Formula; Symmetry; Case; Method; Remark; Result; observed
Ni5O6; C2/m; -; r2SCAN+U with the gap of HSE06, with independent particles; -; "optical constant k of the film at 365 nm 1.35; 365 nm refractive index (RI) of the film 2.37"; -
RaRh2P4; I4/mmm; (211) surface; DFT (r2SCAN); -; work function Φ 3.78 eV; -
L12 TiPt3; Pm-3m; dilute Pd solute; DFT (r2SCAN); it replaces Ti; "dissolution enthalpy under solute-saturated conditions -0.47 eV; change in volume on solute incorporation -0.5 Å³ per solute atom"; -
Pt9CuSb2; P4/mmm; -; DFT (r2SCAN); -; cell volume per atom 15.9 Å³/atom; -
Fe2CrCSn; P4/mmm; -1% biaxial strain in the (001) plane; r2SCAN+SOC; -; "D(E) averaged from about 0.2 eV below to about 0.2 eV above EF 0.652 states/eV per atom; maximum local spin moment 1.714 μ_B; maximum on-site orbital magnetic moment (absolute value) 0.028 μ_B"; -
CsKNpCl6; P-31c; -; r2SCAN+rVV10 shifted to the HSE06 gap; -; "no(589 nm) 1.69; refractive index nc at 589 nm 1.67"; -
WCu₂Ni; I4/mmm; -; DFT (r2SCAN); -; lowest zone-center optical phonon frequency (negative if imaginary) 154.6 1/cm; -
NaCl-type ThP(100)/hexagonal Mg(0001) junction; -; -; r2SCAN+rVV10; -; "ideal work of separation (W_sep) 1.06 J m-2; minimum atom–atom distance between film and substrate 2.69 Å; work function of ThP minus that of Mg -0.962 eV"; -
Gd₂CI; P6₃/mmc; -; DFT (r2SCAN); -; "elastic modulus c11 136 GPa; elastic modulus c12 37.5 GPa; elastic modulus c13 34.6 GPa; elastic modulus c33 116 GPa; elastic modulus c44 40.8 GPa"; -
CaLa₂CoBi; P4/mmm; -; r2SCAN+rVV10; -; "G-modulus 33.2 GPa; E 81.7 GPa; lateral contraction ratio ν 0.23; crystal density 6.79 g/cc; K 50.6 GPa; universal anisotropy index A^U 0.04"; -
K₂MoOCl₅; I4mm; -; PBEsol+DMFT; -; "largest long-lived d-shell local moment in the paramagnetic state 0.932 μ_B; instantaneous d-shell moment (maximum over sites) 1.740 μ_B"; -
YScC; P21/m; -; r2SCAN+rVV10; -; "electric field gradient Vzz at Y -3.30 ×10²¹ V/m²; η of the EFG at Y 0.69; electric field gradient Vzz at Sc 0.87 ×10²¹ V/m²; η of the EFG at Sc 0.81; absolute value of the nuclear quadrupole coupling constant of scandium 4.64 MHz; maximum scandium nuclear quadrupole resonance (NQR) frequency 0.924 MHz"; -
NaUVO₅; C2/c; -; r2SCAN+U; -; "energy above hull (E_hull) 57 meV/atom; crystal density 5.48 g/cc"; -
Ni5Al3; Cmmm; +2% biaxial strain in the (010) plane; DFT-PBEsol; -; lowest zone-center optical phonon frequency (negative if imaginary) 116.1 1/cm; -
Ba₂Zn₃Ga; Fmmm; -; DFT (r2SCAN); -; "reflectivity for light of wavelength 450 nm 32 %; reflectivity for light of wavelength 550 nm 55 %; reflectivity for light of wavelength 633 nm 60 %; reflectivity for light of wavelength 650 nm 61 %"; -
CdSiN₂; I4̄2d; +2.4% (001) biaxial strain; r2SCAN+D4; -; calculated smallest valence-to-conduction band gap at the same k-point 2.671 eV; -
PbHoCuSe₃; Pnma; -; DFT (r2SCAN); -; "elastic modulus c44 33.1 GPa; elastic modulus c55 15.2 GPa; elastic modulus c66 26.1 GPa"; -
Mn₂WO₅; C2/c; -; r2SCAN+SOC; -; orbital magnetic moment of tungsten with spins along the b axis -0.001 μ_B; -
Sc₂TiRu₅Si₂; P4/mbm; -; DFT (r2SCAN); -; N(EF) 0.73 per eV per atom; -
Pb₉TiO₁₁; P4; -; r2SCAN+rVV10; -; E_form -1.52 eV/atom; -
MgMnGe; P4/nmm; -; DFT (r2SCAN); -; cell volume per atom 17.5 Å³/atom; volume 17.14 Å³/atom (diffraction)
TiCoPt; Cmcm; -; DFT (r2SCAN); -; average cobalt spin moment with its induced spin polarisation included 0.86 μ_B; -
cubic LaPd₃(100) on top of rhombohedral Cs₂O(0001); -; -; r2SCAN+rVV10 with HSE06 band edges; this method failed a lab check: a barrier's change between two metals on one substrate; "φBn 1.67 eV; φBp 0.60 eV"; -
Y4Se3; R-3m; -; r2SCAN+rVV10; -; incompressibility 73 GPa; -